According to r2SCAN+rVV10, CsBaTaS4 (P21/m, #11) has a modulus of rigidity (G) of 6.0 GPa, an elastic modulus of 15.7 GPa, a Poisson's ratio of 0.30, a crystallographic density D_x of 4.26 g/cm3, a bulk modulus (K) of 8.8 GPa and a universal anisotropy of 9.1.

At the r2SCAN level, SrNb2Ir2 (I4/mmm, #139) shows a Nb NQCC (absolute value) of 88.2 MHz and a highest Nb NQR frequency of 14.7 MHz.

According to r2SCAN, wolframite indium niobate (300 K) has a lattice thermal conductivity along the a axis of 10 W/mK, a κ_L along b of 6.8 W/mK and a lattice thermal conductivity κ_l in the c direction of 12 W/mK.

According to HSE06, a (010) film of CaIr2B2 (about 9 Å thick, with Gd for the outermost Ca) has a calculated band-gap energy of 0.00 eV.

According to r2SCAN, W2NiB2 (Immm, #71) has an elastic constant C44 of 212 GPa, an elastic constant C55 of 274 GPa and an elastic constant C66 of 214 GPa.

According to PBEsol+DMFT, LaCoGe2Si (Fmm2, #42) has a maximum dynamically screened moment of a d shell in the paramagnetic state of 0.085 Bohr magnetons, a largest equal-time local magnetic moment of any d shell of 1.361 Bohr magnetons and a quasiparticle mass renormalisation of 1.133.

According to r2SCAN+rVV10, HfSnPt2S8 (P2/m, #10) (-1% (001) biaxial strain) has an E(ε) − E(0) of 2.534 meV/atom and a mean in-plane stress (negative in compression) of -1.974 GPa.

According to r2SCAN, A15 Mo3Sn (Pm-3n) (-3% biaxial strain in the (001) plane) has a frequency of the lowest Γ-point optical mode (negative values denote imaginary frequencies) of 102.8 cm-1.

According to r2SCAN, Zr3Pd2Zn (P4mm, #99) has a bulk modulus K of 130 GPa.

At the r2SCAN+rVV10 level, C10H8N2Se (P-1) shows a ∂E_g/∂p of -149 meV/GPa, a calculated band gap volume deformation potential of 1.76 eV, a calculated a_V (lowest direct gap) of 1.23 eV and a bulk modulus (K) of 11.8 GPa.

At the r2SCAN level, LaYRhGa (Amm2, #38) shows a real part of the dielectric function at 633 nm of 0.14 and an imaginary part of the dielectric function at 633 nm of 18.

According to r2SCAN, La2Ni2Ge (Immm) has an ε_2 at 3 eV excluding the intraband (Drude) term of 16 and an ε_2 at 5 eV excluding the intraband (Drude) term of 7.4.

At the r2SCAN+U level, Rb2Ni3F8 (C2/m) shows a μ_0M of 0.34 T.

According to r2SCAN, calcium titanium silicate (C2/c, #15) has an energy above hull (E_hull) of 0.0 meV/atom, a cohesive energy per atom of 6.53 eV atom⁻¹ and a crystallographic density D_x of 3.54 g/cm3. In the lab, CaTiSiO5 (C2/c) shows a density of 3.53 g/cm³ (titanite, calculated from X-ray cell).

At the r2SCAN+U+rVV10 level, ScInCrCl6 (C2, #5) shows an energy above hull (E_hull) of 24 meV/atom and a crystallographic density D_x of 2.84 g/cm3.

According to r2SCAN, Al2Si2O7 (C2/c, #15) has a net spin moment of 0.00 Bohr magnetons per atom.

According to PBEsol, CoRh2In (Fm-3m) (remark: without LO-TO splitting) has a top zone-centre optical mode of 217 cm-1.

At the r2SCAN level, TiCo6Al5 (Cmmm, #65) shows a net spin moment of 0.00 Bohr magnetons per atom.

According to RPA@r2SCAN, MgNi2B2 (I4/mmm, #139) has a ΔE_f of -0.20 eV atom⁻¹.

At the HSE06 + SOC level, negative charge carriers (e⁻) in CaMg2Ga2N4 (Cm, #8) shows a Seebeck coefficient α for a doping density of 1e+18/cm³ at 600 K of -396 μV K⁻¹, a Seebeck coefficient α for a doping density of 1e+19/cm³ at 600 K of -206 μV K⁻¹ and a Seebeck coefficient α for a doping density of 1e+20/cm³ at 600 K of -68 μV K⁻¹.

At the r2SCAN shifted to the HSE06 gap level, Li3NpSb2Se6 (C2/m, #12) shows a refractive index n for 589 nm light polarised normal to (001) of 3.44, a refractive index at 589 nm for light polarized along a of 3.70 and a refractive index along the b axis at 589 nm of 3.74.

At the RPA@r2SCAN level, Ta5Pt (C2/m, #12) shows a ΔE_f of -0.28 eV atom⁻¹.

According to r2SCAN, La2NiPt4Ga3 (P-4m2, #115) (remark: metallic, and in good metals electrons carry most of the heat) has a longitudinal sound velocity v_L of 3.92 km s⁻¹, a sound velocity v_T (shear mode) of 1.67 km s⁻¹, a Debye sound velocity v_D of 1.88 km s⁻¹, a Debye temperature of 210 K and a lower limit of lattice thermal conductivity of 0.57 W/mK.

According to r2SCAN, CaPdAs (P63/mmc, #194) has a shortest Pd–As distance of 2.44 Å and a shortest Ca–Pd distance of 3.20 Å.

At the HSE06 level, C8H13N2O5P (Pc, #7) shows a calculated band-gap energy of 4.41 eV.

According to r2SCAN, Ti3Rh4Cu (R-3m, #166) has a Ti-3d N(E_F) per eV per Ti atom of 0.81, a Rh-4d N(E_F) per eV per Rh atom of 0.50 and a Cu-3d N(E_F) per eV per Cu atom of 0.060.

At the HSE06 level, tungsten dioxide (Fm-3m, #225) (+1% (001) biaxial strain) shows an atomic volume of 9.6 Å3/atom. Measurements on unstrained WO2 (P21/c) find a volume of 11.09 Å³/atom (diffraction).

According to r2SCAN+rVV10, CsTl2LaCl6 (R3, #146) has an atomic volume of 35.7 Å3/atom.

According to r2SCAN, Y3IrC4 (C2/m) has a calculated band-gap energy of 0.00 eV.

At the r2SCAN+rVV10 level, ScIn3Se6 (P-31m, #162) shows a net spin moment of 0.00 Bohr magnetons per atom.

According to r2SCAN, Ba2InOsO6 (Fm-3m, #225) has a ΔE_f of -2.23 eV atom⁻¹.

At the MACE-MPA-0 (machine-learned potential) level, Sr4Ni3As (Pmm2, #25) shows a ΔE_f of -0.30 eV atom⁻¹.